VBi3O7 [P-1]; HSE06 hybrid DFT; calculated direct band gap: 3.84 eV; calculated band gap in the presence of spin-orbit coupling: 3.62 eV
C2H2K2N8O5 [Pnna]; r2SCAN+rVV10; calculated direct band gap: 1.53 eV
Ga2SrGeO6 [C2/c]; HSE06 hybrid DFT; calculated direct band gap: 4.42 eV; calculated band gap in the presence of spin-orbit coupling: 4.30 eV
strontium scandate [Fd-3m]; HSE06 hybrid DFT; calculated direct band gap: 5.73 eV; calculated band gap in the presence of spin-orbit coupling: 5.31 eV
ZnInRhO4 [Imma]; HSE06 hybrid DFT; calculated direct band gap: 2.63 eV; calculated band gap in the presence of spin-orbit coupling: 2.64 eV
GaAl3N4 [P3m1]; HSE06 hybrid DFT; calculated direct band gap: 4.74 eV; calculated band gap in the presence of spin-orbit coupling: 4.73 eV; ρ_calc: 4.04 g/cm³; E_hull (compound itself excluded from the hull): 6 meV/atom; vs expt.: Al0.75Ga0.25N (alloy, wurtzite, P63mc): band gap 5.25 eV (film, 300 K, deep-UV photoluminescence); GaAl3N4 (alloy, P63mc): band gap 5.2 eV (film, doped, 295 K, photoluminescence)
chalcopyrite AgAlS2 [I-42d]; r2SCANh; calculated direct band gap: 3.20 eV; calculated band gap in the presence of spin-orbit coupling: 3.17 eV; ρ_calc: 3.89 g/cm³; E_hull (compound itself excluded from the hull): -87 meV/atom; vs expt.: band gap 3.13 eV (single crystal, room-temperature gap), band gap 3.19 eV (the energy of the direct band-edge exciton, at 300 K, by thermoreflectance spectroscopy, on a single crystal), density 3.94 g/cm³ (chalcopyrite)
MgCaLiSiN3 [C2/m]; HSE06 hybrid DFT; calculated direct band gap: 4.63 eV; calculated band gap in the presence of spin-orbit coupling: 4.20 eV; vs expt.: MgCaLiSiN3 (C2/m): band gap 4.6 eV (powder, doped, UV/vis reflectance edge)